Computed values

| crystal | symmetry | case | method | remark | result | experiment |
|---|---|---|---|---|---|---|
| TiNi2Si6 | #164 | - | LDA | doubtful: it includes the strain energy of another functional's geometry | formation energy -0.42 eV per atom | - |
| Ca5Al2Sb6 | Pbam | at 300 K | r2SCAN+rVV10 | - | frequency below which heat is carried in 100 nm grains (50%) 52 cm-1; frequency below which heat is carried in 100 nm grains (90%) 103 cm-1 | - |
| Ba2CuWO6 | C2/m | temperature: 300 | Boltzmann equation in the hybrid HSE06 | without scattering by spins | mean lattice thermal conductivity in HSE06 at 300 K 1.68 W/(m K); lattice thermal conductivity in its worst direction at 300 K by the Boltzmann equation in HSE06 1.48 W/(m K); ratio of the best direction's lattice thermal conductivity to the worst's at 300 K by the Boltzmann equation in HSE06 1.26 | - |
| C10H9CdNO8 | #2 | - | r2SCAN+rVV10 | - | gap slope with pressure 0.9 meV/GPa; theoretical gap slope with log volume -0.01 eV; theoretical least direct gap slope with log volume -0.52 eV; hydrostatic bulk modulus 14.6 GPa | - |
| ScZr2Ru5B2 | P4/mbm | - | r²SCAN | - | mean interband ε2 from 800 to 2500 nm 41 | - |
| In (001)/CoSn (10-10), fit 3 | - | - | r2SCAN+rVV10 | - | work of separation 2.02 J/m²; shortest distance across 2.57 Å; contact potential -0.278 eV | - |
| Sr2MnSnO6 | #123 | - | r2SCAN+U | - | field gradient Vzz (Sr) 0.47 ×10²¹ V/m²; field gradient's asymmetry (Sr) 0.00; quadrupole coupling size (Sr) 3.48 MHz; highest NQR line (Sr) 0.581 MHz; field gradient Vzz (Mn) -7.43 ×10²¹ V/m²; field gradient's asymmetry (Mn) 0.00 | - |
| CaMg2Bi2 | #164 | temperature: 300, grain: 20 | PBEsol | - | lattice thermal conductivity in its best direction at 300 K by the Boltzmann equation in PBEsol 4.14 W/(m K); mean lattice thermal conductivity with one isotope of each element at 300 K by the Boltzmann equation in PBEsol 3.95 W/(m K); share of the heat-carrying phonons' scattering that is by four-phonon collisions at 300 K by the Boltzmann equation in PBEsol 14.3 %; free path beyond which half of the heat is carried at 300 K by the Boltzmann equation in PBEsol 39.6 nm; lattice thermal conductivity along a at 300 K by the Boltzmann equation in PBEsol 3.82 W/(m K); lattice thermal conductivity along b at 300 K by the Boltzmann equation in PBEsol 3.82 W/(m K) | thermal conductivity = 2.9 W/(m K) (polycrystal, 302 K, less the electrons' part) |
| strontium yttrium tantalate (Sr2YTaO6) | #87 | - | r²SCAN | - | hydrostatic bulk modulus 145 GPa | - |
| PbAg2Se2 | P-3m1 | - | PET-OMAD-S (machine-learned potential) | - | volume 23.6 Å³ per atom | - |
| Mg5O(OH)8 | #164 | - | r2SCAN+rVV10 | - | theoretical least direct gap 4.74 eV | - |
| ordered Hf0.5Zr0.5S1.75Se0.25 | #156 | - | r2SCAN+D3(BJ) | - | onset of strong absorption (10 per μm) 1.904 eV; reflectance at 589 nm 36.56 %; refractive index at 589 nm 3.791; extinction coefficient at 589 nm 0.975; refractive index at 193 nm 2.317; extinction coefficient at 193 nm 1.969 | - |